{"compound": "CoMgSb", "space_group": "No. 166", "method": "r2SCAN + spin-orbit coupling", "MAE density [MJ/m³]": -1.58, "MAE [meV per magnetic atom]": -0.53}
{"compound": "La2CrO2Se2", "space_group": "P-1", "method": "r2SCAN + spin-orbit coupling", "MAE density [MJ/m³]": 0.20, "MAE [meV per magnetic atom]": 0.17}
{"compound": "V4Sn2CN", "space_group": "P-3m1", "method": "r2SCAN + spin-orbit coupling", "MAE density [MJ/m³]": 0.31, "MAE [meV per magnetic atom]": 0.052}
{"compound": "SnCoRh₂", "space_group": "No. 139", "method": "r2SCAN + spin-orbit coupling", "MAE density [MJ/m³]": 1.27, "MAE [meV per magnetic atom]": 0.46, "magnetocrystalline anisotropy field μ₀H_A [T]": 5.9, "magnetic hardness parameter": 2.36, "theoretical maximum energy product [kJ/m³]": 57, "spin magnetization μ₀M [T]": 0.54, "measured": "saturation moment per atom 0.61 μB"}